Calculated properties

1. SnMgSe2 in P63mc, +1.6% [1-100] uniaxial strain: rVV10 (remark: without LO-TO splitting) top zone-centre optical mode 292 cm⁻¹
2. FeV in Pm-3m, -1% (001) biaxial strain: DFT (LDA) (remark: without LO-TO splitting) top zone-centre optical mode 198 cm⁻¹
3. CaSb2O4 in C2/m: r2SCAN+rVV10 (remark: without LO-TO splitting) top zone-centre optical mode 753 cm⁻¹
4. 6H-cadmium iodide in P3m1: r2SCAN+rVV10 (remark: without LO-TO splitting) top zone-centre optical mode 150 cm⁻¹
5. Mo2IrRh in P4/mmm, +0.8% (001) biaxial strain: DFT-r2SCAN (remark: without LO-TO splitting) top zone-centre optical mode 195 cm⁻¹
6. Sn2GeSi in C2, -1.2% [100] uniaxial strain: DFT-PBEsol (remark: without LO-TO splitting) top zone-centre optical mode 434 cm⁻¹
7. LiBaB9O15 in R3c: DFT-r2SCAN (remark: without LO-TO splitting) top zone-centre optical mode 1542 cm⁻¹
8. HgMg3S4 in P-4m2: rSCAN (remark: without LO-TO splitting) top zone-centre optical mode 394 cm⁻¹
9. Ba6MgZnO8 in R32: MACE-MPA-0 (machine-learned potential) (remark: without LO-TO splitting) top zone-centre optical mode 615 cm⁻¹
10. MnP-type palladium monogermanide: DFT-r2SCAN (remark: without LO-TO splitting) top zone-centre optical mode 236 cm⁻¹
11. Mg4ZnS5 in I-4m2: SevenNet-0 (machine-learned potential) (remark: without LO-TO splitting) top zone-centre optical mode 361 cm⁻¹
12. CaAu2P in Cm: DFT-PBEsol (remark: without LO-TO splitting) top zone-centre optical mode 356 cm⁻¹
13. Au2HgSiS2Se2 in C2: DFT-r2SCAN (remark: without LO-TO splitting) top zone-centre optical mode 485 cm⁻¹
14. Bi2GeO5 in C2/c: DFT-r2SCAN (remark: without LO-TO splitting) top zone-centre optical mode 786 cm⁻¹
15. V4AgAlC2 in P-6m2: DFT-PBEsol (remark: without LO-TO splitting) top zone-centre optical mode 731 cm⁻¹
16. Eu7Cl2F12 in P-6: DFT-r2SCAN (remark: without LO-TO splitting) top zone-centre optical mode 370 cm⁻¹
17. In3Ga2As5 in R3m: DFT-r2SCAN (remark: without LO-TO splitting) top zone-centre optical mode 262 cm⁻¹ [measured: In0.6Ga0.4As (alloy, F-43m): highest zone-centre phonon = 255 cm⁻¹ (far-infrared reflectivity)]
18. Mn2Ir3Ge in P63/mmc: DFT-PBEsol (remark: not the ground state; without LO-TO splitting) top zone-centre optical mode 342 cm⁻¹
19. Ti3STe5 in P3m1, constrained to the Zr3STe5 lattice: r2SCAN+rVV10 (remark: without LO-TO splitting) top zone-centre optical mode 280 cm⁻¹
20. LaAuO2 in R-3m: r2SCANh (remark: without LO-TO splitting) top zone-centre optical mode 646 cm⁻¹
21. CdPbBi2 in I-42d: PET-OMAD-S (machine-learned potential) (remark: without LO-TO splitting) top zone-centre optical mode 136 cm⁻¹
22. Mg2AlBiO6 in R3: DFT-r2SCAN (remark: without LO-TO splitting) top zone-centre optical mode 660 cm⁻¹
23. MgBeZn2Te4 in R3m: MACE-MPA-0 (machine-learned potential) (remark: without LO-TO splitting) top zone-centre optical mode 475 cm⁻¹
24. SrCoO6I in P312: PET-OMat-S (machine-learned potential) (remark: without LO-TO splitting) top zone-centre optical mode 663 cm⁻¹
25. Ga2TeSeS in Cc: r2SCAN+rVV10 (remark: without LO-TO splitting) top zone-centre optical mode 328 cm⁻¹
26. LaY2LuO6 in P3m1: DFT-PBEsol (remark: without LO-TO splitting) top zone-centre optical mode 547 cm⁻¹
27. MgSnTeO6 in P-31c: DFT-r2SCAN (remark: without LO-TO splitting) top zone-centre optical mode 778 cm⁻¹
28. RaN2 in C2/c: DFT-r2SCAN (remark: without LO-TO splitting) top zone-centre optical mode 1538 cm⁻¹
29. layered hexagonal MgMoN2, sheared by +4.5% between the [0001] and [11-20] axes: DFT-r2SCAN (remark: without LO-TO splitting) top zone-centre optical mode 802 cm⁻¹
30. NaCdSb in P4/nmm: DFT-PBEsol (remark: without LO-TO splitting) top zone-centre optical mode 161 cm⁻¹
31. Ti3MoSi2 in Fmm2, +2% uniaxial strain along [010]: DFT-HSE06 (remark: without LO-TO splitting) top zone-centre optical mode 476 cm⁻¹
32. CoAl2 in Fm-3m: DFT-PBEsol (remark: without LO-TO splitting) top zone-centre optical mode 332 cm⁻¹